Calculated properties

Within HSE06, Ba4NdMn3O12 (space group #166) (remark: 4f levels left out) is found to have a calculated band gap in one spin channel of 3.69 eV.

Within r2SCAN, DyPd2Sn (space group #225) is found to have a CIELAB lightness of 77, an a* (CIELAB colour) of -6, a b* value of 29 and a chroma C* of 30.

CrPd9Bi2 (space group #123) was studied in r2SCAN+SOC, where its Bi orbital moment for magnetization along the a axis equals -0.002 μB.

In2TeS5 (space group P1) was studied in r2SCAN+rVV10, where its electron effective mass for density of states calculations equals 1.6 m0, its conduction band effective density of states Nc at 300 K equals 4.9e+19 cm⁻³, its CB1–CB2 separation equals 0.33 eV, its hole effective mass equals 2.9 m0, its mh* (DOS) equals 7.2 m0 and its NV (300 K) equals 4.8e+20 cm⁻³.

Within r2SCAN+rVV10, Co2AsTe2 (space group #194) is found to have a ρ_calc of 7.85 g/cm^3, an E_hull (compound itself excluded from the hull) of 43 meV atom⁻¹, an atomisation energy per atom of 3.78 eV atom⁻¹ and an electronic density of states at the Fermi level N(EF) of 0.47 per eV per atom.

Within r2SCAN, CsBe2ScF8 (space group #148) is found to have a magnitude of the Be quadrupole coupling constant of 0.513 MHz, a max. NQR freq. (Be) of 0.256 MHz, a main component Vzz of the EFG tensor at Sc of -0.42 ×10²¹ V/m², an EFG asymmetry (Sc) of 0.00, a magnitude of the Sc quadrupole coupling constant of 2.24 MHz and a max. NQR freq. (Sc) of 0.480 MHz.

Within RPBE, a (11-20)-oriented surface of CdIn4Sb4S (space group #160) (remark: on (11−20), C next to In, O to In and Sb) is found to have an activation barrier Ea for dissociating gaseous CO2 on the surface, calculated with the RPBE functional of 2.076 eV.

Sc3ZnGa2 (space group P-3m1) was studied in r2SCAN, where its formation energy from the elements equals -0.59 eV atom⁻¹.

Within HSE06+SOC, CuSnSeF (space group #129) is found to have an intrinsic electrical conductivity in the a direction divided by the relaxation time at 600 K of 0.00015 ×10¹⁸ per Ω m s, an intrinsic electrical conductivity in the a direction divided by the relaxation time at 900 K of 0.015 ×10¹⁸ per Ω m s, an intrinsic c-axis conductivity per unit relaxation time (σc/τ) at T = 600 K of 8.3e-05 ×10¹⁸ per Ω m s and an intrinsic c-axis conductivity per unit relaxation time (σc/τ) at T = 900 K of 0.0074 ×10¹⁸ per Ω m s.

VMoNi12In2 (space group #139) was studied in PET-OMat-S (machine-learned potential), where its elastic constant C44 equals 96.23 GPa, its Hill-averaged Poisson ratio equals 0.307, its vL (polycrystal) equals 5.588 km s⁻¹, its transverse sound velocity vt of the polycrystalline aggregate equals 2.947 km s⁻¹ and its elastic Debye temperature θD equals 425.9 K.

Within r2SCAN, Ti4LiAg (space group P4/mmm) is found to have a ρph(300 K) in the ab plane of 46.86 uOhm cm, a phonon-limited resistivity along the c axis at 300 K of 33.58 uOhm cm, a dimensionless electron–phonon coupling λel-ph of 0.322 and an electron mean free path at 300 K of 6.421 nm.

gamma-Si3N4 (space group Fd-3m) was studied in HSE06, where its cell volume per atom equals 8.2 A^3/atom. As measured, Si3N4 (P63/m) has a volume of 10.39 Å³/atom (200 K, diffraction).